Calculated properties

PBEsol+D3(BJ) gives CaMg2Sb2 in P-3m1 (-1.5% biaxial strain in the (0001) plane) an electron effective mass m* of 0.30 m0.

PBE, from the optical spectrum gives TiCrRe2 in Fm-3m (wavelength: 633, thickness: 10) an ω<sub>p</sub>,intra of 3.91 eV.

r2SCAN predicts that CuSeO<sub>4</sub>·H<sub>2</sub>O in P-1, #2 has a transport spin polarization for the optimal current direction of 0.0 %, a maximum altermagnetic splitting ΔE<sub>max</sub> of 0.00 eV and an avg. altermagnetic splitting ΔE<sub>avg</sub> of 0.000 eV.

PBEsol gives hexagonal diamond silicon ([1-100]–[11-20] shear strain: +1.5%) an E(ε) − E(0) of 0.922 meV per atom and a tangential stress of 0.987 GPa.

r2SCAN predicts that Pd<sub>4</sub>RbSi<sub>4</sub> in I4/m, #87 has a magnetization M of 0.0 μ_B/atom.

PBEsol gives gallium(III) arsenide (-2.4% [110] uniaxial strain) a lowest optical-branch frequency at the BZ center (negative for an imaginary mode) of 264.6 cm⁻¹.

r2SCAN predicts that Sn<sub>3</sub>In<sub>2</sub>NbCs<sub>3</sub> in Cmcm, #63 has a D<sub>calc</sub> of 4.79 g/cc, an energy above the convex hull of competing phases of 153 meV per atom, a cohesive energy of the solid of 2.75 eV/atom and a density of states at the Fermi energy of 0.67 per eV per atom.

PBEsol gives GaRh<sub>3</sub>Ca<sub>2</sub> in R-3m, #166 an average volume per atom of 17 Å³ per atom.

PBEsol gives antifluorite Mg2Sn in Fm-3m a unit cell dimension a of 6.742 Å, a D<sub>calc</sub> of 3.627 g/cc, an avg. NN distance r<sub>NN</sub> of 2.919 Å, a smallest first-neighbour distance of magnesium of 2.919 Å and a longest Mg bond length in the first coordination shell of 2.919 Å. When Mg2Sn (Fm-3m) is measured, a = 6.777 Å (fluorite type (C1)) and the density is 3.592 g/cm³.

PBE predicts that ZnBeO<sub>2</sub>(11-20) surface in P3m1, #156 (5.9 Å thick layer) has a surface energy σ of 0.5 J/m2.

r2SCAN+rVV10 predicts that NbTlOF<sub>4</sub> in C2, #5 has an energy above the convex hull of competing phases of 8 meV per atom.

PET-MAD-S 1.6+D3(BJ) (machine-learned potential) predicts that a sheet of alpha-TiNBr in Pmmn (1 layer) has a cleaving energy of 0.3 J/m2.

r2SCAN+rVV10 predicts that Ti<sub>2</sub>ZrN<sub>3</sub>I<sub>3</sub> in Pmmn, #59 has a D<sub>calc</sub> of 5.11 g/cc and a cohesive energy of the solid of 5.30 eV/atom.

PBEsol predicts that mixed-valence perovskite AuCsI<sub>3</sub> has a unit cell dimension a of 8.146 Å, a lattice parameter c of 11.92 Å, a D<sub>calc</sub> of 5.966 g/cc and an avg. NN distance r<sub>NN</sub> of 2.941 Å. In the lab, it shows a = 8.284, c = 12.092 Å (297 K, diffraction).

HSEsol predicts that TlMgKAs<sub>2</sub> in I-4m2, #119 has a magnetization M of 0.0 μ_B/atom.

r2SCAN gives MoWO4 in Pc a calculated E<sub>g</sub> of 0.0 eV.